Simulation summary

At the r2SCAN level, V3ZrO9 in C2/c, no. 15 shows a compression modulus of 39 GPa.
According to r2SCAN+D4, LiThBiTe in P-3m1 has a compression modulus of 26 GPa.
According to r2SCAN, CuPt6Fe in Fm-3m, no. 225 has a compression modulus of 246 GPa.
At the r2SCAN level, Zr6AlN4 in Cmcm, no. 63 shows a compression modulus of 189 GPa.
At the PBEsol level, NbSe4 in P4/mcc, no. 124 shows a compression modulus of 56 GPa.
At the SevenNet-0 (machine-learned potential) level, Sc3CoNi2 in P4/mmm shows a compression modulus of 118 GPa.
According to RPA, rock-salt sodium iodide (after r2SCAN+rVV10 structural relaxation) (remark: on PBEsol's orbitals, and not r²SCAN's) has a compression modulus of 17 GPa. In the lab, it shows a bulk modulus of 17.9 GPa (4.2 K).
According to PBEsol, V5S4 in I4/m, no. 87 has a compression modulus of 152 GPa.